Computed values

| crystal | space group | case | theory | remark | V/N [A^3/atom] | lab value |
|---|---|---|---|---|---|---|
| MgCu7S5Se3 | P3m1 | +1% biaxial strain in the (0001) plane | DFT (PBEsol) | - | 18.7 | - |
| BaAcO2Br | I4mm | - | r2SCAN+rVV10 | - | 24.7 | - |
| triclinic Cu2ZnMn(AsO4)2 | P1 | - | r2SCAN+U | - | 13.7 | - |
| Ti3Ir2NiGa2Al | Amm2 | - | SevenNet-0 (machine-learned potential) | - | 14.8 | - |
| monoclinic ordered Y2Se1.5S0.5Te | C2 | - | HSE06 hybrid DFT | - | 31.6 | - |
| orthorhombic Mn4FePt3 | Pmmm | - | PET-OMat-S (machine-learned potential) | - | 14.3 | - |
| orthorhombic ZrRhCu | Cmcm | - | r2SCAN meta-GGA | - | 16.1 | - |
| orthorhombic ScY2N3 | Immm | - | TM | - | 13.6 | - |
| tetragonal LaCuAuGa2 | I-4m2 | - | PET-MAD-S 1.6 (machine-learned potential) | - | 19.4 | - |
| MgTe | F-43m | - | DFT (PBEsol) | - | 33.4 | MgTe (P63mc): volume 33.00 Å³/atom (diffraction) |
| HfMo2 | Fd-3m | - | HSE06+D3 | - | 17.1 | volume 17.97 Å³/atom (diffraction) |
| rhombohedral CuLuS2 | R-3m | - | PET-OMat-S (machine-learned potential) | - | 18.3 | CuLuS2 (Pnma): volume 20.06 Å³/atom (diffraction) |
| rhombohedral Ca2Cd2ZnTe5 | R3m | - | DFT (PBEsol) | - | 36.0 | - |
| tetragonal Y3PdLiAg | I4/mmm | - | r2SCAN meta-GGA | - | 23.3 | - |
| Ca2Ni2In | Cmmm | - | r2SCAN meta-GGA | - | 21.4 | - |
| monoclinic Tl3Cu4USe6 | P21/c | - | r2SCAN meta-GGA | - | 24.1 | volume 23.15 Å³/atom (100 K, diffraction) |
| monoclinic MnSbSe2Cl | C2/m | - | r2SCAN+rVV10 | - | 24.6 | - |
| MnHfO3 | Ibca | - | r2SCAN+U | - | 12.4 | - |
| orthorhombic Sc3CoPd | Fmmm | - | r2SCAN meta-GGA | - | 18.4 | - |
| hexagonal RePt5 | P-62m | - | PET-OMAD-S (machine-learned potential) | - | 14.8 | - |
| 15R-ZnS | - | - | r2SCAN meta-GGA | - | 19.6 | volume 19.85 Å³/atom (15-layer polytype, diffraction) |
| IrCr2SbO8 | Cmmm | - | r2SCAN meta-GGA | doubtful | 10.5 | - |
| tetragonal HfAu2Mg | P4/mmm | - | HSE06 hybrid DFT | - | 18.6 | - |
| hexagonal UPt2Sn | P63/mmc | under biaxial strain of +0.8% in the (0001) plane | r2SCAN meta-GGA | doubtful | 22.1 | - |